Computed values

formula; space group; method; average volume per atom [Å³/atom]; experiment
L12 Pt3Sn; Pm-3m; WC; 16.3; volume 16.00 Å³/atom (diffraction)
Ti4N; No. 64; DFT (PBEsol); 14.3; -
monazite-type strontium chromate(VI); -; r2SCAN meta-GGA; 14.3; volume 14.26 Å³/atom (diffraction)
C14 MgCo2; P63/mmc; r2SCAN meta-GGA; 13.2; -